First-principles data

Ca2ZnTiO5 (Ima2); DFT (r2SCAN); shear modulus 59 GPa; Young's modulus 154 GPa
AlDy2S (Cmcm); DFT (r2SCAN); shear modulus 41 GPa; Young's modulus 104 GPa
Mo5SiB2 (I4/mcm); DFT (r2SCAN); shear modulus 155 GPa; Young's modulus 394 GPa; lateral contraction ratio ν 0.27; mass density 8.74 g/cm^3; bulk modulus −V(∂P/∂V) 284 GPa; universal anisotropy index (5G_V/G_R + K_V/K_R − 6) 0.11 [observed: shear modulus 151 GPa (single crystal, isotropic average of single-crystal elastic constants), Young's modulus 383 GPa, Poisson's ratio 0.27 (single crystal, isotropic average of single-crystal elastic constants), density 8.8 g/cm³ (T2, tetragonal D8), bulk modulus 277 GPa (single crystal, isotropic average of single-crystal elastic constants)]
Ag2Ga7La3 (R-3m); DFT (r2SCAN); shear modulus 42.8 GPa; Young's modulus 109 GPa; lateral contraction ratio ν 0.27; mass density 7.50 g/cm^3; bulk modulus −V(∂P/∂V) 78.3 GPa; universal anisotropy index (5G_V/G_R + K_V/K_R − 6) 0.11
Nb2O7Sr2 (Ima2); DFT (r2SCAN); shear modulus 69 GPa; Young's modulus 176 GPa
CoSi3Y (I4mm); DFT (r2SCAN); shear modulus 77.7 GPa; Young's modulus 195 GPa; lateral contraction ratio ν 0.25; mass density 4.98 g/cm^3; bulk modulus −V(∂P/∂V) 131 GPa; universal anisotropy index (5G_V/G_R + K_V/K_R − 6) 0.02
Ru3Ta2Y (P4/mmm); DFT (r2SCAN); shear modulus 86.8 GPa; Young's modulus 225 GPa; lateral contraction ratio ν 0.30; mass density 12.1 g/cm^3; bulk modulus −V(∂P/∂V) 186 GPa; universal anisotropy index (5G_V/G_R + K_V/K_R − 6) 0.48
CuSc5 (C2/m); DFT (r2SCAN); shear modulus 35.8 GPa; Young's modulus 89.7 GPa; lateral contraction ratio ν 0.25; mass density 3.56 g/cm^3; bulk modulus −V(∂P/∂V) 60.7 GPa; universal anisotropy index (5G_V/G_R + K_V/K_R − 6) 0.21
C3Lu2Sc2 (I213); DFT (r2SCAN); shear modulus 49 GPa; Young's modulus 126 GPa
Pt2SrZn9 (I41/amd); DFT (r2SCAN); shear modulus 27.6 GPa; Young's modulus 75.8 GPa; lateral contraction ratio ν 0.37; mass density 9.08 g/cm^3; bulk modulus −V(∂P/∂V) 97.2 GPa; universal anisotropy index (5G_V/G_R + K_V/K_R − 6) 1.1
AlCuNd2O6 (P21/c); DFT (r2SCAN); shear modulus 95 GPa; Young's modulus 241 GPa
AlCr3 (Pm-3n); DFT (r2SCAN); shear modulus 69.9 GPa; Young's modulus 166 GPa; lateral contraction ratio ν 0.19; mass density 5.23 g/cm^3; bulk modulus −V(∂P/∂V) 88.4 GPa; universal anisotropy index (5G_V/G_R + K_V/K_R − 6) 0.00
Pd4Al3Si (R3); DFT (r2SCAN); shear modulus 74.3 GPa; Young's modulus 195 GPa; lateral contraction ratio ν 0.31; mass density 7.81 g/cm^3; bulk modulus −V(∂P/∂V) 170 GPa; universal anisotropy index (5G_V/G_R + K_V/K_R − 6) 0.06
CuAu2Te4 (C2/m); DFT (r2SCAN); shear modulus 17.3 GPa; Young's modulus 48.2 GPa; lateral contraction ratio ν 0.39; mass density 9.40 g/cm^3; bulk modulus −V(∂P/∂V) 72.2 GPa; universal anisotropy index (5G_V/G_R + K_V/K_R − 6) 0.22
InIr4SnZn2 (P4/mmm); DFT (r2SCAN); shear modulus 83.0 GPa; Young's modulus 221 GPa; lateral contraction ratio ν 0.33; mass density 15.5 g/cm^3; bulk modulus −V(∂P/∂V) 218 GPa; universal anisotropy index (5G_V/G_R + K_V/K_R − 6) 0.28
BeCdTe2 (Pmc21); r2SCAN+rVV10; shear modulus 23 GPa; Young's modulus 59 GPa